{"compound": "OsSSb", "space_group": "P2_1/c, #14", "method": "HSE06", "computed minimum direct energy gap [eV]": 2.04, "experimental value": "band gap = 1.2 eV (thermal gap, from data above 700 K, resistivity vs temperature)"}
{"compound": "Ba2CsF9Li2Mg", "space_group": "P6_3/mmc, #194", "method": "r2SCAN", "computed minimum direct energy gap [eV]": 7.57}
{"compound": "(C2H6O)2(Cl2)", "space_group": "C2/m, #12", "method": "r2SCAN+D4", "computed minimum direct energy gap [eV]": 2.84}
{"compound": "HgS4SnTl2", "space_group": "I-42m, #121", "method": "HSEsol", "computed minimum direct energy gap [eV]": 1.35, "bandgap calculated with spin–orbit coupling (SOC) [eV]": 1.13, "theoretical density [g/cm^3]": 7.07, "energy above the convex hull of competing phases [meV per atom]": 21, "experimental value": "density = 6.876 g/cm³ (tetragonal, calculated from X-ray cell)"}
{"compound": "LiNaS", "space_group": "P4/nmm, #129", "method": "HSE06", "computed minimum direct energy gap [eV]": 4.21}
{"compound": "Ba3In2O9W", "space_group": "P-3m1, #164", "method": "HSE06", "computed minimum direct energy gap [eV]": 4.03, "theoretical density [g/cm^3]": 7.46, "energy above the convex hull of competing phases [meV per atom]": 9}
{"compound": "AlH4Li", "space_group": "Cmmm, #65", "method": "HSE06", "computed minimum direct energy gap [eV]": 4.98}
{"compound": "Cs3F6Sb", "space_group": "I4, #79", "method": "HSE06", "computed minimum direct energy gap [eV]": 5.65}
{"compound": "K2NiTe", "space_group": "Cmcm, #63", "method": "HSE06", "computed minimum direct energy gap [eV]": 1.06}
{"compound": "rhombohedral FLaO", "space_group": "R-3m, #166", "method": "HSE06", "computed minimum direct energy gap [eV]": 5.86}
{"compound": "BrN2Nb3O4", "space_group": "Pmm2, #25", "method": "HSE06", "computed minimum direct energy gap [eV]": 2.47}
{"compound": "Lu2HfO5", "space_group": "C2/c", "method": "r2SCAN", "computed minimum direct energy gap [eV]": 5.12}
{"compound": "Cs2HgCdCl6", "space_group": "Fm-3m", "method": "HSE06", "computed minimum direct energy gap [eV]": 1.74}
{"compound": "AlRbSe2", "space_group": "C2/c, #15", "method": "HSE06", "computed minimum direct energy gap [eV]": 3.71}
{"compound": "FeLiMn2O4", "space_group": "Pmn2_1, #31", "method": "r2SCAN+U", "computed minimum direct energy gap [eV]": 1.76}
{"compound": "AlBaHSi", "space_group": "P-3m1, #164", "method": "HSE06", "computed minimum direct energy gap [eV]": 0.33}
{"compound": "Au3CsSe2", "space_group": "P-3m1, #164", "method": "HSE06", "computed minimum direct energy gap [eV]": 2.65}
{"compound": "HgSO4", "space_group": "I41/amd", "method": "r2SCANh", "computed minimum direct energy gap [eV]": 3.43, "theoretical density [g/cm^3]": 6.28, "energy above the convex hull of competing phases [meV per atom]": 66, "experimental value": "HgSO4 (Pmn21): density = 6.47 g/cm³"}
{"compound": "CdF6LuRb", "space_group": "P-3, #147", "method": "HSE06", "computed minimum direct energy gap [eV]": 6.83}
{"compound": "CrF6Ti", "space_group": "R-3, #148", "method": "HSE06", "computed minimum direct energy gap [eV]": 2.61}
{"compound": "NaCuTiS3", "space_group": "Cmcm", "method": "HSE06", "computed minimum direct energy gap [eV]": 0.53}
{"compound": "Cu2PtBr6", "space_group": "P-31m", "method": "HSE06", "computed minimum direct energy gap [eV]": 1.03}
{"compound": "hexagonal LiSbZn", "method": "HSE06", "computed minimum direct energy gap [eV]": 1.06}
{"compound": "BaI3Sr", "space_group": "Cmc2_1, #36", "method": "HSE06", "computed minimum direct energy gap [eV]": 1.01}
{"compound": "GaTeCl", "space_group": "Pca21", "method": "HSE06", "computed minimum direct energy gap [eV]": 3.47}
{"compound": "O4S2Zn2", "space_group": "I-42d, #122", "method": "HSE06", "computed minimum direct energy gap [eV]": 5.11}
{"compound": "CaH5MgRh", "space_group": "P4/nmm, #129", "method": "r2SCAN", "computed minimum direct energy gap [eV]": 1.28}
{"compound": "PbBiO2Br", "space_group": "P4/mmm", "method": "HSE06", "computed minimum direct energy gap [eV]": 1.63, "experimental value": "PbBiO2Br (alloy, I4/mmm): band gap = 2.47 eV (optical absorption edge)"}
{"compound": "Cs2In3", "space_group": "I4/mmm, #139", "method": "HSE06", "computed minimum direct energy gap [eV]": 0.29}
{"compound": "Na3O4P", "space_group": "Pmn2_1, #31", "method": "HSE06", "computed minimum direct energy gap [eV]": 5.80}
{"compound": "O4Pt3Rb2", "space_group": "R-3m, #166", "method": "HSE06", "computed minimum direct energy gap [eV]": 3.05, "theoretical density [g/cm^3]": 7.66}
{"compound": "AlGeHRa", "space_group": "Pmn2_1, #31", "method": "r2SCANh", "computed minimum direct energy gap [eV]": 1.54, "theoretical density [g/cm^3]": 5.94}